First-principles data

NaSr3MoO6 (No. 15); r2SCAN+U shifted to the HSE06 gap; refractive index at long wavelengths: 2.06; electronic permittivity: 4.24; refractive index at 589 nm: 1.88; birefringence at long wavelengths: 0.029; birefringence at 589 nm: 0.319; onset of direct absorption at 1 per μm: 1.78 eV
AlPSeS3 (P1); r2SCAN; elastic constant (C24): -3.2 GPa; elastic constant (C25): 1.3 GPa; elastic constant (C26): -2.3 GPa; elastic constant (C34): -1.8 GPa; elastic constant (C35): 1.7 GPa; elastic constant (C36): 1.2 GPa
CsIrPbH6 (P3m1); r2SCAN shifted to the HSE06 gap; refractive index at long wavelengths: 2.16; electronic permittivity: 4.68; refractive index at 589 nm: 2.28; birefringence at long wavelengths: 0.264; birefringence at 589 nm: 0.331; Abbe number: 12
BiIr4S8 (C2/m); r2SCAN; states at the Fermi level per eV per atom of its element (Bi 6s): 0.006; states at the Fermi level per eV per atom of its element (Bi 6p): 0.25; states at the Fermi level per eV per atom of its element (Ir 5d): 0.018; states at the Fermi level per eV per atom of its element (S 3p): 0.013
(110) Nb2FePd surface (No. 123), 4.0 Å slab; r2SCAN; surface energy: 2.23 J/m²
Hf4AgIn5 (No. 123); r2SCAN; interband ε2 (0.5 eV): 34; interband ε2 (0.75 eV): 27; interband ε2 (1 eV): 19; interband ε2 (1.25 eV): 18; interband ε2 (1.5 eV): 22; interband ε2 (2 eV): 22
Y2Al2C3 (No. 166), temperature: 600, bands: hse06, doping: 20; Boltzmann transport with scattering in proportion to the density of states (r2SCAN's bands fitted to HSE06's, with spin-orbit coupling); Seebeck coefficient with 10²⁰ electrons per cm³ at 600 K, with scattering in proportion to the density of states: -124 μV/K; Seebeck coefficient with 10²⁰ holes per cm³ at 600 K, with scattering in proportion to the density of states: 124 μV/K
(110) In32P31O surface (No. 215); r2SCAN+rVV10; surface energy: 0.83 J/m²
La7VO7Se5 (No. 63); r2SCAN; bulk over shear modulus: 2.17; longitudinal sound speed: 4.51 km/s; transverse sound speed: 2.41 km/s; mean sound speed: 2.69 km/s; Debye temperature: 291 K; minimum lattice thermal conductivity: 0.69 W/(m K)
PbSrAsBr (No. 160); LDA; hole mass (harmonic mean over directions): 0.546 m_e
Fe5Ni7 (No. 12); r2SCAN; resistivity times mean free path along worst axis: 11.9 ×10⁻¹⁶ Ω m²; spin polarisation of current: 81 %
cubic C (110)/rutile-type IrO2 (100), which rearranged; r2SCAN+rVV10 (remark: an idealized interface; this method failed its lab check); inverse interface capacitance with frozen ions: -0.4 m²/F; added equivalent oxide thickness with frozen ions: -0.1 Å
Pt2CoNiAl6 (No. 6); r2SCAN-L; density of states within about 0.2 eV of the Fermi level: 0.317 states/eV per atom
KAsSe2 (Cc); r2SCAN+rVV10 and r2SCAN; elastic constant (C11): 27.0 GPa; elastic constant (C12): 10.1 GPa; elastic constant (C13): 7.3 GPa; elastic constant (C22): 22.1 GPa; elastic constant (C23): 5.0 GPa; elastic constant (C33): 46.4 GPa
amorphous S31.9Sb18Se33.1Si17; a learned potential (remark: the network and its density may be an artifact of the potential); density: 3.461 g/cm³; number density: 33.042 atoms/nm³
fluorite-type AuGa2, interchange of one Au atom and one Ga atom, charge: 0; r2SCAN; energy to exchange two nearby atoms: 0.88 eV
KLaTe2 (No. 166), potassium monovacancy; HSE06 (remark: further charges may be stable); transition level above valence band (+1/-1): 0.20 eV; transition level below conduction band (+1/-1): 2.00 eV
MgCd2TeSe2 (No. 119); HSE06; calculated least direct gap: 1.84 eV
clinopyroxene zinc metasilicate (No. 15), calculated at 300 K; r2SCAN; lattice thermal conductivity (a): 2.2 W/(m K); lattice thermal conductivity (b): 1.8 W/(m K); lattice thermal conductivity (c): 4.9 W/(m K)
BeSiAsP (No. 9), substitutional iron on the beryllium site; the study of a defect in HSE06 (with r2SCAN's lattice and size correction); defect's donor level by HSE06, below the conduction-band bottom: 1.67 eV; defect's acceptor level by HSE06, above the valence-band top: 1.63 eV; defect's deepest level by HSE06, from the nearer band edge: 0.08 eV
Sr6Se5 (No. 12); r2SCAN+rVV10; energy above hull: 43 meV/atom; cohesive energy: 4.42 eV/atom; density: 4.22 g/cm³
V6O13 (C2/m); r2SCAN+U; volume: 11.4 Å³ per atom [measured: volume = 11.49 Å³/atom (diffraction)]
ordered Ge2ZnO2Br1.5Cl0.5 (No. 1); rev-vdW-DF2; formation energy: -1.20 eV per atom
ordered In0.875Al0.125As (No. 216), substitutional tin on the indium site, position 4a, x/a = 0, y/b = 0, z/c = 0; HSE06 (remark: further charges may be stable); transition level above valence band (+1/0): 0.69 eV; transition level below conduction band (+1/0): 0.00 eV